formula & symmetry & case & theory & remark & result & expt. \\
\hline
CsLiSO4 & Pnma & Zn on Li's site & HSE & The perfect crystal gains by a distortion that a defect or a carrier set off in another calculation, so it is probably unstable at 0 K, and these numbers are for the undistorted form & trap level Et − Ev (1-/1+) 4.98 eV; trap depth Ec − Et (1-/1+) 2.15 eV & - \\
LaAlWO6 & P312 & - & r²SCAN & - & distance to the convex hull 41 meV/atom; cohesive energy 6.69 eV atom⁻¹; crystal density 6.43 g/cc; formation energy per atom including spin-orbit coupling -3.065 eV atom⁻¹ & - \\
Li8PbO6 (octalithium plumbate) & R-3 & Al_Pb & r2SCAN with HSE06 band edges & further charges may be stable & full width at half maximum of the emission band at room temperature for electron capture at charge 0 0.78 eV & - \\
FeGe (iron monogermanide) & Immm & - & r²SCAN & - & theoretical band-gap energy 0.00 eV & FeGe (hexagonal kagome (CoSn type), P6/mmm): band gap = 0 eV (metallic, no gap) \\
Fr2Ni3S4 & Fmmm & - & r2SCAN+rVV10 & - & Ni 3d electron count per atom (filled states) 8.7; normalized first moment of the occupied Ni 3d projected density of states about the VBM -1.44 eV; S 3p electron count per atom (filled states) 4.8; normalized first moment of the occupied S 3p projected density of states about the VBM -3.59 eV & - \\
Li4MgFe4Co2SiAs5 & Cmm2 & - & r²SCAN & - & magnetic moment per atom 0.00 μB per atom & - \\
Y3Cu3Al8 & Immm & - & r²SCAN & - & elastic stiffness C44 66.7 GPa; elastic stiffness C55 78.0 GPa; elastic stiffness C66 67.4 GPa & - \\
Sc3PdN & I4/mcm & on the lattice of Sc3PdO & GGA-PBEsol & - & density of states within about 0.2 eV of the Fermi energy 1.061 states/eV per atom & - \\